r2SCAN+U+rVV10 predicts that Cs$_{3}$Fe$_{2}$Br$_{9}$ in #194 has a distance to the convex hull of 0.0 meV per atom and a ρ of 4.47 g/cm3.
PBE0 gives a phosphorus-on-silicon substitution complexed with antisite silicon on the hafnium sublattice in zircon-type hafnium(IV) silicate a (+/0) thermodynamic transition level above the valence band edge of 5.41 eV and a (0/-) thermodynamic transition level above the valence band edge of 5.53 eV.
r2SCAN gives a (110) slab of La$_{2}$RhSn$_{4}$ in #38 (thickness t = 6.5 Å) a valence band maximum below the vacuum level of 3.8 eV.
r2SCAN gives La$_{3}$Ag$_{2}$Al$_{9}$ in #71 a heat of formation of -0.4 eV per atom.
HSE06 predicts that a (001) slab of Sc$_{2}$GaSn$_{3}$ (film thickness ~8 Å, plane indexed on the ordered lattice) has a calculated electronic band gap of 0.0 eV.
HSE06 gives Sn$_{2}$SiC in #156 (+2% uniaxial deformation along [0001]) a calculated electronic band gap of 0.0 eV.
r2SCAN predicts that Ta substituting for Zr (4-fold site) in Zr4GaC2 in Cmcm (1 in 24) has a DOS within ~0.4 eV of E$_{F}$ of 0.462 states/eV per atom.
PBEsol+SOC predicts that HfTi$_{3}$N$_{4}$ in #221 has a superconducting gap parameter Δ of 1.6 meV, a relative width of the superconducting gap distribution of 37 %, a London length λ$_{L}$ of 34 nm, a superconducting coherence length of 54 nm, a Sommerfeld constant γ including the electron-phonon factor (1 + λ) of 13 mJ/(K² mol of formula units) and a N_↑(E$_{F}$) + N_↓(E$_{F}$) of 0.41 per eV per atom.
MS2 gives manganese distannide (MnSn$_{2}$) in #140 a unit-cell edge length a of 6.680 angstrom and a c lattice constant of 5.374 angstrom. As measured, it has a = 6.65, c = 5.43 Å (CuAl2 type (C16)).
HSE06 gives neutral antisite antimony on the arsenic sublattice (site 5 of 6) in Ga$_{7}$As$_{6}$Sb in #8 (pure-element reservoirs, 42-atom supercell) (remark: doubtful: it includes the strain energy of another functional's geometry) a ΔE$_{f}$ of 0.6 eV.
r2SCAN gives Fe$_{2}$Pt$_{3}$Ni$_{2}$ in #8 ((010)-plane biaxial strain: -3%, cell clamped out of plane) a DOS within ~0.2 eV of E$_{F}$ of 0.756 states/eV per atom, a spin polarization near the Fermi level of -55.02 % and a maximum spin magnetic moment on a single atom of 3.078 μ_B.
HSE06 predicts that BaCuP in #109 has a calculated electronic band gap of 0.9 eV.
r2SCAN+rVV10 predicts that ordered Sn$_{0.125}$Ge$_{0.875}$Te in #160 has an elastic stiffness C11 of 94.9 GPa, an elastic stiffness C12 of 18.7 GPa, an elastic stiffness C13 of 21.0 GPa, an elastic stiffness C33 of 38.2 GPa, an elastic stiffness C44 of 33.1 GPa and an elastic stiffness C14 of -20.1 GPa.
r2SCAN+rVV10 gives tetragonal Ba$_{2}$ZrO$_{4}$(001) with a tetragonal TiAlN$_{2}$(001) [rock salt (100)] overlayer (remark: this method failed a lab check: work of separation) a work of separation of 1.49 J/m².
r2SCAN+rVV10 gives C6H4AgN3O3 in P-1 an average volume per atom of 10 Å^3/atom. Experimentally, it has a volume of 10.12 Å³/atom (153 K, diffraction).
r2SCAN predicts that Zn4Se3Te in Pmm2 has a frequency of the lowest Γ-point optical mode (negative values denote imaginary frequencies) of 55.18 cm-1, a direction-averaged lattice contribution to the thermal conductivity at 300 K of 12.67 W m⁻¹ K⁻¹ and an isotopically pure lattice thermal conductivity κ$_{pure}$ at 300 K, averaged over x, y and z of 13.23 W m⁻¹ K⁻¹.
r2SCAN+rVV10 gives Ag5AlTe4 in P1 a total magnetic moment per atom of 0.0 μB/atom.
r2SCAN+rVV10 gives Pt$_{2}$VS$_{6}$ in #2 a B/G of 1.91, a P-wave velocity V$_{P}$ of 3.51 km/s, a v$_{t}$ of 1.95 km/s, an average speed of sound of 2.17 km/s, a Debye temperature of 240 K and a κ$_{ph}$,min of 0.57 W m⁻¹ K⁻¹.
r2SCAN predicts that Sr$_{2}$MnIr$_{4}$Ge$_{3}$ in #115 has an average volume per atom of 19 Å^3/atom.
r2SCAN predicts that the 121Sb Mössbauer spectrum of Ag2Au4Sb in I4/mmm has a Sb isomer shift relative to InSb of -5.19 mm/s, a signed quadrupole coupling constant (QCC) of Sb of -5.11 mm/s, an EFG tensor eigenvalue V$_{zz}$ for Sb of 11.7 ×10²¹ V/m² and an asymmetry parameter of the electric field gradient at Sb of 0.00.
r2SCAN gives spinel zinc chromite an average volume per atom of 10 Å^3/atom. In experiments on it, the volume is 10.32 Å³/atom (298 K, diffraction).
r2SCAN gives Sr2Bi2O5 in Pnma a distance to the convex hull of 0.0 meV per atom, a cohesive energy of the solid of 4.61 eV per atom, a ρ of 6.55 g/cm3 and a formation enthalpy with spin-orbit coupling of -2.054 eV per atom. When Sr2Bi2O5 (phase not stated) is measured, the density is 6.628 g/cm³ (from XRD lattice parameters).
r2SCAN+rVV10 predicts that C$_{6}$H$_{5}$Cl$_{2}$N in #14 has an energy offset between the first and second valence bands of 0.00 eV.
r2SCAN+rVV10 gives amorphous Ge38In10Se52 (remark: a learned potential made the glass) a mass density of 5.040 g/cm3, a Young's modulus of 33.084 GPa, a mean coordination number of 3.067, an average distance between bonded atoms of 2.547 angstrom and an energy of formation from the elements of -0.228 eV per atom.
HSE06+SOC gives AlAs$_{1-x}$Sb$_{x}$ (x = 0.25)/AlAs$_{1-x}$Sb$_{x}$ (x = 0.625) on InP(001) a hole barrier from the first layer into the second layer of -0.303 eV, a calculated bandgap of the first layer of 1.500 eV and a calculated bandgap of the second layer of 1.414 eV.
r2SCAN+U predicts that Mg2WMoO6 in P1 has an EFG tensor eigenvalue V$_{zz}$ for W of 17.8 ×10²¹ V/m², an asymmetry parameter of the electric field gradient at W of 0.41, an EFG tensor eigenvalue V$_{zz}$ for Mo of 3.25 ×10²¹ V/m², an asymmetry parameter of the electric field gradient at Mo of 0.24, a Mo quadrupolar coupling magnitude of 1.73 MHz and a frequency of the uppermost Mo NQR line of 0.513 MHz.
PBEsol+SOC predicts that CaTaIr$_{2}$Al in #119 has a plasma frequency of 3.3 eV, a r.m.s. band velocity at the Fermi level of 0.37 ×10⁶ m/s, an ω$_{log}$ of 12 meV, an α²F(ω)/ω-weighted RMS phonon energy of 17 meV, a λ⟨(ħω)²⟩ of 100 meV² and an energy below which phonons contribute 50% of the EPC constant λ of 12 meV.
r2SCAN+rVV10 gives γ-selenious anhydride in #26 a calculated electronic band gap of 4.1 eV.
r2SCAN+rVV10 gives C$_{13}$H$_{13}$ClN$_{2}$O$_{3}$ in #4 an EFG tensor eigenvalue V$_{zz}$ for Cl of 34.7 ×10²¹ V/m², an asymmetry parameter of the electric field gradient at Cl of 0.04, a Cl quadrupolar coupling magnitude of 68.5 MHz and a frequency of the uppermost Cl NQR line of 34.3 MHz.
r2SCAN predicts that Pd$_{4}$Pt$_{5}$ in #71 has a Pd-4d N(E$_{F}$) per eV per Pd atom of 1.79 and a Pt-5d N(E$_{F}$) per eV per Pt atom of 1.77.
PET-OMAD-S (machine-learned potential) gives an antimony-on-tin substitution (7-fold site) in Co$_{3}$Sn$_{7}$ in #229 (1-in-28 replacement) a ΔE$_{sub}$ of 0.3 eV.
HSE06 gives a (0001) slab of BaTiRuO$_{6}$ in #149 (outermost layer a half layer of Ba, subsurface 3 O, from the bulk band edges) a valence band maximum below the vacuum level of 4.7 eV.